| Formula | Space group | Case | measured | Functional | Remark | Result |
|---|---|---|---|---|---|---|
| corundum-type In2O3 | R-3c | - | In2O3 (bixbyite, Ia-3): electronic permittivity = 4.6; In2O3 (cubic, Tl2O3 type, Ia-3): refractive index = 2.08 (at 589.3 nm) | DFT (LDA) | - | mean electronic dielectric constant ε$_∞$ 4.911; long-wavelength index of refraction (isotropic average) 2.216 |
| ScInN$_2$ | P4/mmm | ε$_{biax}$ = -3% in the (001) plane | - | DFT-PBEsol | doubtful | mean electronic dielectric constant ε$_∞$ 10.72; κ$_l$,avg (300 K) 18.46 W m⁻¹ K⁻¹; κ$_{ph}$(300 K) perpendicular to the c axis 22.41 W m⁻¹ K⁻¹; c-axis component of the lattice thermal conductivity tensor at 300 K 10.56 W m⁻¹ K⁻¹; directionally averaged lattice thermal conductivity at 300 K without isotope scattering 18.48 W m⁻¹ K⁻¹; long-wavelength index of refraction (isotropic average) 3.274 |
| CdZn$_3$S$_2$Se$_2$ | P3m1 | - | - | DFT-PBE | doubtful | mean electronic dielectric constant ε$_∞$ 6.934; long-wavelength index of refraction (isotropic average) 2.633 |
| Ba$_2$ZrTiO$_6$ | Fm$\bar{3}$m | ε$_{biax}$ = +1% in the (001) plane | - | DFT-PBEsol | - | mean electronic dielectric constant ε$_∞$ 5.697; long-wavelength index of refraction (isotropic average) 2.387; optical anisotropy Δn (n$_e$ − n$_o$) 0.010 |
| NaBr | F$\bar{4}$3m | - | NaBr (Fm-3m): electronic permittivity = 2.62 (square of refractive index, labelled sodium D line); NaBr (NaCl type, Fm-3m): refractive index = 1.641 (at 589 nm, 291 K) | DFT-PBEsol | - | mean electronic dielectric constant ε$_∞$ 2.356; long-wavelength index of refraction (isotropic average) 1.535; optical anisotropy Δn (n$_e$ − n$_o$) 0.000 |
| fluorite TiO$_2$ | - | - | TiO2 (phase not stated): refractive index = 2.586; TiO2 (rutile, P42/mnm): electronic permittivity = 7.3 (square of refractive index), size of the birefringence = 0.279 (single crystal, at 650 nm) | DFT-PBEsol | - | mean electronic dielectric constant ε$_∞$ 10.03; long-wavelength index of refraction (isotropic average) 3.167; optical anisotropy Δn (n$_e$ − n$_o$) 0.000 |
| zinc-blende CdS | F$\bar{4}$3m | ε$_{biax}$ = +3% in the (001) plane | unstrained CdS (P63mc): thermal conductivity = 16 W/(m K) (300 K), thermal conductivity = 20 W/(m K) (along c, 300 K); unstrained CdS (greenockite, P63mc): thermal conductivity = 14 W/(m K) (in the basal plane); unstrained CdS (hawleyite, F-43m): refractive index = 2.5 (at 589 nm); unstrained CdS (zincblende, F-43m): electronic permittivity = 5.27 | DFT-PBEsol | doubtful | mean electronic dielectric constant ε$_∞$ 6.532; κ$_l$,avg (300 K) 15.67 W m⁻¹ K⁻¹; κ$_{ph}$(300 K) perpendicular to the c axis 16.41 W m⁻¹ K⁻¹; c-axis component of the lattice thermal conductivity tensor at 300 K 14.19 W m⁻¹ K⁻¹; directionally averaged lattice thermal conductivity at 300 K without isotope scattering 16.52 W m⁻¹ K⁻¹; long-wavelength index of refraction (isotropic average) 2.556 |
| Li$_2$TaSbO$_6$ | R$\bar{3}$ | - | - | DFT-PBE | - | mean electronic dielectric constant ε$_∞$ 4.652; long-wavelength index of refraction (isotropic average) 2.157; optical anisotropy Δn (n$_e$ − n$_o$) 0.083 |
| Cs3NaF4 | Pm-3m | - | - | DFT-PBEsol | - | mean electronic dielectric constant ε$_∞$ 2.308; long-wavelength index of refraction (isotropic average) 1.519; optical anisotropy Δn (n$_e$ − n$_o$) 0.000 |
| W$_3$MoS$_7$Se | P3m1 | - | - | PBE+D3(BJ) | doubtful | mean electronic dielectric constant ε$_∞$ 12.18 |
| Li$_4$HCl$_3$ | Pm$\bar{3}$m | - | - | DFT-PBE | - | mean electronic dielectric constant ε$_∞$ 3.107; long-wavelength index of refraction (isotropic average) 1.762; optical anisotropy Δn (n$_e$ − n$_o$) 0.000 |
| BaSr$_2$Al$_3$Si$_3$H$_3$ | R3 | - | - | DFT-PBEsol | doubtful | mean electronic dielectric constant ε$_∞$ 14.50; long-wavelength index of refraction (isotropic average) 3.808 |
| AlGa2N3 | Imm2 | +1% biaxial strain in the (001) plane | - | DFT-r2SCAN | - | mean electronic dielectric constant ε$_∞$ 5.042; long-wavelength index of refraction (isotropic average) 2.245 |
| tetragonal HfO$_2$ | - | - | HfO2 (phase not stated): electronic permittivity = 4 (from refractive index squared), refractive index = 2.122 (at 589 nm) | DFT-PBE | - | mean electronic dielectric constant ε$_∞$ 5.024; long-wavelength index of refraction (isotropic average) 2.241; optical anisotropy Δn (n$_e$ − n$_o$) -0.119 |
| BaSr$_2$Ti$_3$O$_9$ | P$\bar{3}$m1 | - | - | DFT-PBEsol | - | mean electronic dielectric constant ε$_∞$ 6.505; long-wavelength index of refraction (isotropic average) 2.550; optical anisotropy Δn (n$_e$ − n$_o$) -0.004 |
| GeTiO$_4$ | P$\bar{4}$2$_1$m | - | - | DFT-PBEsol | - | mean electronic dielectric constant ε$_∞$ 6.204; long-wavelength index of refraction (isotropic average) 2.491 |